Calculated properties

[DFT (r2SCAN)] In6WO12 in R-3 (remark: without LO-TO splitting): highest-frequency Γ mode without LO–TO splitting = 819 cm-1
[SevenNet-l3i5 (machine-learned potential)] tetragonal Fe8B3C in P422, no. 89 (remark: without LO-TO splitting): highest-frequency Γ mode without LO–TO splitting = 506 cm-1
[PET-OMat-S (machine-learned potential)] trigonal Rh3Zn2Sb in P-3m1, no. 164 (remark: without LO-TO splitting): highest-frequency Γ mode without LO–TO splitting = 192 cm-1
[r2SCAN+rVV10] CaAu2F12 in C2 (remark: without LO-TO splitting): highest-frequency Γ mode without LO–TO splitting = 676 cm-1
[HSE06+D3(BJ)] monoclinic TiF2Cl2 in P2/c, no. 13, at 4.5 GPa (remark: without LO-TO splitting): highest-frequency Γ mode without LO–TO splitting = 611 cm-1
[r2SCAN+U] triclinic Cr3(P2O7)2 in P-1, no. 2 (remark: without LO-TO splitting): highest-frequency Γ mode without LO–TO splitting = 1298 cm-1
[PET-OMat-S (machine-learned potential)] tetragonal Ba2Sr2Cu in P4/mmm, no. 123 (remark: without LO-TO splitting): highest-frequency Γ mode without LO–TO splitting = 130 cm-1
[CHGNet 0.3.0 (machine-learned potential)] trigonal AgAlSe2 in P3m1, no. 156, +1.5% uniaxial strain along [1-100] (remark: doubtful: this method may have relaxed the cell to another structure than the given one; without LO-TO splitting): highest-frequency Γ mode without LO–TO splitting = 306 cm-1
[PET-OMAD-S (machine-learned potential)] tetragonal HfNb2Mo5 in I4/mmm, no. 139 (remark: without LO-TO splitting): highest-frequency Γ mode without LO–TO splitting = 244 cm-1
[optB88-vdW] 3R graphite (C), at 1.5 GPa (remark: doubtful: the k-mesh, or the interpolation on it, may be too coarse; without LO-TO splitting): highest-frequency Γ mode without LO–TO splitting = 1554 cm-1 [measured: C (diamond, Fd-3m) at ambient pressure: highest zone-centre phonon = 1332 cm⁻¹ (single crystal, Raman)]
[r2SCAN+rVV10] hexagonal Ge2Sb2Te5 (remark: has imaginary modes; without LO-TO splitting): highest-frequency Γ mode without LO–TO splitting = 173 cm-1 [measured: Ge2Sb2Te5 (alloy, P-3m1): highest zone-centre phonon = 173.4 cm⁻¹ (Raman scattering at 633 nm)]
[MACE-MPA-0 (machine-learned potential)] tetragonal Mg6NiPtPd4 in I4/mmm, no. 139, +1.6% uniaxial strain along [001], other dimensions held (remark: doubtful: it relaxed to a cell whose proportions differ from the given one's by over 8%; without LO-TO splitting): highest-frequency Γ mode without LO–TO splitting = 273 cm-1
[vdW-DF] B1 YN, +0.5% biaxial strain in the (001) plane (remark: without LO-TO splitting): highest-frequency Γ mode without LO–TO splitting = 186 cm-1
[DFT (PBEsol)] CaPt2SiGe in I4mm (remark: without LO-TO splitting): highest-frequency Γ mode without LO–TO splitting = 365 cm-1
[DFT (r2SCAN)] cubic Lu2B in Fm-3m, no. 225 (remark: without LO-TO splitting): highest-frequency Γ mode without LO–TO splitting = 372 cm-1
[r2SCAN+rVV10] orthorhombic LaO(NO3) in Pcca, no. 54 (remark: without LO-TO splitting): highest-frequency Γ mode without LO–TO splitting = 1590 cm-1